First-principles data

Within DFT (LDA), Na$_{2}$Te (sodium telluride) (space group Fm$\bar{3}$m) is found to have an atomic volume of 30.0 Å^3/atom. Measurements on it find a volume of 32.60 Å³/atom (diffraction).

GaInN2 (space group R3m) was studied in DFT (PBEsol), where its atomic volume equals 13.4 Å^3/atom.